Calculated properties

Task: estimate the HSE06 hybrid DFT result for SrNb2O6 [C2/m].
Answer: theoretical least direct gap 5.21 eV and theoretical band gap with spin-orbit coupling 5.21 eV
In the lab, SrNb2O6 (P21/c) shows a band gap of 4.18 eV (powder, UV-vis diffuse reflectance absorption edge).